According to r²SCAN, LaAu(CO3)2 (C2/c) has an average QTAIM charge of La of 2.35 e, an average QTAIM charge of Au of 0.52 e, an average QTAIM charge of C of 2.39 e and an average QTAIM charge of O of -1.27 e.

At the r2SCAN+rVV10 with HSE06 band edges level, As on the Se site in hexagonal CdSe (P63mc) (site 2a at 0 0 0.19, in the growth that favours it most) (remark: further charges may be stable) shows a formation energy (charge +2, Fermi level at VBM) of 1.18 eV, a formation energy (charge +1, Fermi level at VBM) of 1.14 eV, a formation energy (charge 0, Fermi level at VBM) of 0.95 eV and a formation energy (charge -1, Fermi level at VBM) of 1.76 eV.

According to HSE12s, In2GaAlN4 (P3m1) has a calculated band gap of 1.67 eV.

At the r²SCAN level, monoclinic CoNi6Zn3 (P21/m) shows an electronic DOS at the Fermi energy of 0.69 per eV per atom.

According to r²SCAN, stannite Cu2CoSnS4 (at 300 K) has a κph of 10 W/m·K, a phonon thermal conductivity of the isotopically pure crystal of 10 W/m·K, a lattice thermal conductivity including grain-boundary scattering (100 nm grains) of 4.3 W/m·K, a lattice thermal diffusivity (D_lat) of 5.3 mm²/s, a CV of 1.94 MJ/(m³ K) and a heat-capacity-weighted anharmonic phonon linewidth as a percentage of frequency of 1.7. Experimentally, it has a thermal conductivity of 4.2 W/(m K) (polycrystal, 97% dense, 298 K, laser flash with Dulong-Petit heat capacity).

At the r²SCAN level, Hf substituting for Zr in C15 ZrCo2 (Fd-3m) (1 in 8) shows a substitution energy of -0.13 eV.

According to r²SCAN, orthorhombic Sc5Hf (Amm2) has a main component Vzz of the EFG tensor at Hf of -10.9 ×10²¹ V/m², an EFG asymmetry parameter η at the Hf site of 0.48, an absolute value of eQV_zz/h at the hafnium nucleus of 885 MHz and a highest zero-field quadrupole resonance frequency of the Hf nuclei of 185 MHz.

At the r²SCAN level, Sc2InB2 (Cmmm) shows an elastic shear modulus of 89.7 GPa, a Young modulus of 213 GPa, a Poisson's ratio of 0.19, a crystal density of 5.13 g/cm^3, a B of 109 GPa and a universal elastic anisotropy (AU) of 1.8.

According to r²SCAN, tetragonal Cd2CoPtN (P4/mmm) has a calculated band gap of 0.00 eV.

At the r2SCAN+rVV10 with HSE06 band edges level, Li on the Mg site in cubic MgCd3S4 (P-43m) shows a zero-phonon line energy E_ZPL for capture of an electron by the defect with charge 0 of 2.20 eV, a lattice reorganization energy λ (e⁻ capture, initial q = 0) of 0.67 eV, a mean phonon energy ħω for electron capture at q = 0 of 22 meV, a Huang–Rhys factor S (lower bound, electron capture, q = 0) of 29.8, a classical energy barrier to non-radiative electron capture by the defect in charge state 0 of 0.87 eV and a free-to-bound emission peak (radiative electron capture, initial q = 0) of 1.53 eV.

At the r2SCAN with HSE06 band edges level, Sb on the Ge site in rhombohedral Al6Ge5 (R-3c) (site 12c at 0 0 0.14, in the growth that favours it most) shows a defect formation energy with EF halfway between the VBM and CBM of 0.52 eV.

According to r2SCAN+rVV10, NiAs-type MgSe has an enthalpy of formation of -1.21 eV/atom. In the lab, MgSe (rocksalt, Fm-3m) shows a formation enthalpy of -1.411 eV/atom (298 K).